First-principles data

Crystal & Symmetry & Case & Functional & Remark & Result & lab value \\
\hline
CaI2 & P-3m1 & - & r2SCAN+rVV10 & - & gap slope with pressure -252 meV/GPa; computed gap slope with log volume 3.41 eV; computed least direct gap slope with log volume 1.12 eV; hydrostatic bulk modulus 13.5 GPa & - \\
Y6MoO12 (yttrium molybdenum oxide) & R-3, No. 148 & electrons as charge carriers & HSE06 + SOC & The electrons are so heavy that they may hop rather than move in bands, which the calculation assumes & Seebeck coefficient at 300 K (doping 1e+18 per cm³) -738 μV/K; Seebeck coefficient at 300 K (doping 1e+19 per cm³) -540 μV/K; Seebeck coefficient at 300 K (doping 1e+20 per cm³) -341 μV/K; Seebeck coefficient at 300 K (doping 1e+21 per cm³) -135 μV/K & - \\
Ag2GeS2Te & Imm2, No. 44 & - & TASK & - & computed smallest direct gap 0.782 eV & - \\
Cs3InSb2 (cesium indium antimonide) & Ibam, No. 72 & - & DFT-HSE06 & - & computed least direct gap 1.26 eV; computed band gap with spin-orbit coupling 1.16 eV & - \\
MgCr2O4 & Cmcm & - & vdW-DF3-opt2 & - & spin moment of Cr 2.23 μB & MgCr2O4 (I41/amd): ordered moment 2.08 μB (for Cr, neutron diffraction) \\
Li2CuF6 (lithium copper fluoride) & P42/mnm, No. 136 & - & DFT-r2SCAN & - & shear modulus 18 GPa; Young's modulus 50 GPa & - \\
intermetallic Sc3Mg2Hf & P4/mmm, No. 123 & - & DFT-r2SCAN & - & elastic constant (C11) 119 GPa; elastic constant (C12) 8.7 GPa; elastic constant (C13) 48.6 GPa; elastic constant (C33) 74.7 GPa; elastic constant (C44) 61.6 GPa; elastic constant (C66) 19.2 GPa & - \\
pyrite-type ruthenium oxide & - & - & revTPSS & - & density of states within about 0.4 eV of the Fermi level 0.527 states/eV per atom & - \\
MnCo2Ge (manganese cobalt germanide) & P4/mmm, No. 123 & neutral antisite Co on the Ge sublattice (CoGe), 32 atoms/cell & DFT-r2SCAN & - & density of states within about 0.4 eV of the Fermi level 0.438 states/eV per atom; spin polarisation near the Fermi level 33.08 %; net spin moment of the cell 45 μB; largest spin moment on one atom 3.275 μB & - \\
InGa2Sb3 (indium gallium antimonide) & Cc, No. 9 & antisite Ga on the In sublattice (GaIn), growth conditions giving the lowest defect formation energy & r2SCAN+rVV10 with HSE06 band edges & - & formation energy with Fermi level at valence band top (charge 0) 0.02 eV & - \\
intermetallic MgCu3Zn9 & P-1, No. 2 & neutral Cu vacancy (VCu) (next to 2 Cu and 8 Zn), relative to the pure elements, supercell of 26 atoms & DFT-r2SCAN & - & formation energy 0.6 eV & - \\
intermetallic Pd3PtCu12 & P4/mmm, No. 123 & - & DFT-r2SCAN & - & permittivity at 633 nm (ε1) -11; permittivity at 633 nm (ε2) 17 & - \\
V4MoWMnFe & Pm & 2 + 2 superlattice & DFT-PBEsol & - & density 9.639 g/cm³; mean distance to the nearest neighbour 2.482 Å; lattice constant a 8.311 Å; lattice constant b 2.952 Å; lattice constant c 8.348 Å; β of the conventional cell 90.01 ° & - \\
SrCaZnP2 (strontium calcium zinc phosphide) & Cmc21, No. 36 & - & DFT-r2SCAN & - & bulk over shear modulus 1.52; longitudinal sound speed 5.32 km/s; transverse sound speed 3.15 km/s; mean sound speed 3.49 km/s; Debye temperature 364 K; minimum lattice thermal conductivity 0.79 W/(m K) & - \\
intermetallic La2Ni2Zn & Immm, No. 71 & - & DFT-r2SCAN & - & electrons per atom (filled shells, Zn 3d) 9.9; band centre from the Fermi level (filled shells, Zn 3d) -7.28 eV & - \\
SnSiC & P-3m1 & -3% uniaxial strain along [1-100] & DFT-HSE06 & doubtful & computed band gap 0.2 eV & - \\